{"formula": "Mg₂BeCd₃Te₆", "sg": "No. 156", "case": "under biaxial strain of -1.5% in the (0001) plane", "xc": "r2SCAN", "volume [Å³/atom]": 32.1}
{"formula": "YZrAsS₅", "sg": "No. 19", "xc": "r²SCAN+rVV10", "volume [Å³/atom]": 20.5}
{"formula": "ordered In₀.₇₅Al₀.₂₅As", "sg": "No. 160", "xc": "HSE06", "volume [Å³/atom]": 27.0}
{"formula": "CsPN₂", "sg": "No. 15", "xc": "r2SCAN", "volume [Å³/atom]": 19.8}
{"formula": "hexagonal La₂O₂S", "sg": "No. 164", "lab value": "volume = 19.70 Å³/atom (diffraction)", "xc": "r2SCAN", "volume [Å³/atom]": 19.9}
{"formula": "Li2NiSnO4", "sg": "I-4m2", "xc": "r²SCAN+U", "volume [Å³/atom]": 9.5}
{"formula": "Li3FeCuH6", "sg": "R-3m", "xc": "r2SCAN", "volume [Å³/atom]": 8.4}
{"formula": "Zr5TiIn3", "sg": "P63/mcm", "xc": "r2SCAN", "volume [Å³/atom]": 22.0}
{"formula": "BaSrPtO₃", "sg": "No. 12", "xc": "r²SCAN+rVV10", "volume [Å³/atom]": 16.2}
{"formula": "Cs₂MnSnTe₄", "sg": "No. 70", "lab value": "volume = 41.67 Å³/atom (diffraction)", "xc": "r²SCAN+rVV10", "volume [Å³/atom]": 41.0}
{"formula": "Y4PAsBiSb", "sg": "P2/m", "xc": "r2SCAN", "volume [Å³/atom]": 27.0}
{"formula": "HfZrTi₂O₈", "sg": "No. 8", "case": "under biaxial strain of -0.8% in the (001) plane", "xc": "SevenNet-l3i5 (machine-learned potential)", "volume [Å³/atom]": 13.2}
{"formula": "LaNiCuAl", "sg": "No. 160", "xc": "r2SCAN", "volume [Å³/atom]": 19.2}
{"formula": "NiRhVS₄", "sg": "No. 74", "xc": "r2SCAN", "volume [Å³/atom]": 16.5}
{"formula": "K₂Se₅S₄", "sg": "No. 1", "xc": "r²SCAN+rVV10", "volume [Å³/atom]": 29.0}
{"formula": "K3ZnFe2F9", "sg": "C2", "xc": "r²SCAN+U", "volume [Å³/atom]": 13.8}
{"formula": "LaZn₂Al₂", "sg": "No. 139", "lab value": "volume = 20.29 Å³/atom (diffraction)", "xc": "r2SCAN", "volume [Å³/atom]": 20.1}
{"formula": "Cs2SrCrCl6", "sg": "I4/mmm", "xc": "r²SCAN+U+rVV10", "volume [Å³/atom]": 30.2}
{"formula": "Bi2O3", "sg": "Pa-3", "lab value": "Bi2O3 (P-421c): volume = 16.88 Å³/atom (diffraction)", "xc": "r2SCAN", "volume [Å³/atom]": 18.2}
{"formula": "Sm₂Ga₂Te", "sg": "No. 166", "xc": "rev-vdW-DF2", "volume [Å³/atom]": 25.2}
{"formula": "PdTe₄", "sg": "No. 53", "xc": "r²SCAN+rVV10", "volume [Å³/atom]": 28.1}
{"formula": "CaNi7O12", "sg": "Im-3", "xc": "r²SCAN+U", "volume [Å³/atom]": 9.2}
{"formula": "C₆N₆O₃", "sg": "No. 176", "case": "under 1 GPa pressure", "xc": "MACE-MPA-0+D3(BJ) (machine-learned potential)", "remark": "doubtful: it relaxed to a cell whose proportions differ from the given one's by over 8%", "volume [Å³/atom]": 12.7}
{"formula": "LiBi4Nb3O14", "sg": "C2/c", "lab value": "volume = 13.56 Å³/atom (293 K, diffraction)", "xc": "r2SCAN", "volume [Å³/atom]": 13.7}